Compound & Symmetry & Theory & Result & experiment \\
\hline
Rb2TiTeSeS & C2/m & r2SCAN+rVV10 & principal EFG component V_zz at the Se site -4.50 ×10²¹ V/m²; Se quadrupolar asymmetry parameter η_Q 0.61; principal EFG component V_zz at the S site 2.60 ×10²¹ V/m²; S quadrupolar asymmetry parameter η_Q 0.91; magnitude of C_Q(S) 4.37 MHz; highest pure quadrupole resonance frequency of sulfur 2.46 MHz & - \\
ScCoIrSi2 & I-4m2 & r2SCAN meta-GGA & ε_2 at 0.5 eV excluding the intraband (Drude) term 37; ε_2 at 0.75 eV excluding the intraband (Drude) term 37; ε_2 at 1 eV excluding the intraband (Drude) term 26; ε_2 at 1.25 eV excluding the intraband (Drude) term 24; ε_2 at 1.5 eV excluding the intraband (Drude) term 22; ε_2 at 2 eV excluding the intraband (Drude) term 15 & - \\
SrAg2SnO4 & C2/m & r2SCAN meta-GGA & cell volume per atom 16.6 Å3/atom & - \\
ZrCuSn2 & P4/nmm & r2SCAN meta-GGA & G-modulus 47 GPa; Young's modulus (Y) 122 GPa & - \\
Ba2BiFeS5 & Pnma & PBE0 & computed VBM–CBM gap 3.00 eV & band gap = 1.28 eV (orthorhombic Pnma, powder, UV-vis-NIR absorption) \\
NiPdZn2 & P4/mmm & r2SCAN meta-GGA & Ni 3d orbital occupancy per atom 9.1; occupied Ni 3d band centre relative to E_F -1.51 eV; Pd 4d orbital occupancy per atom 9.6; occupied Pd 4d band centre relative to E_F -3.61 eV; Zn 3d orbital occupancy per atom 10; occupied Zn 3d band centre relative to E_F -7.46 eV & - \\
SrTi4O8 & P-1 & r2SCAN+U & constant-volume specific heat (Cv, 298 K) 0.601 J/g·K & - \\
LuCuS2 & P3m1 & r2SCAN meta-GGA & basal-plane hole effective mass 0.61 mₑ; effective mass of holes in the c direction 1.1 mₑ & - \\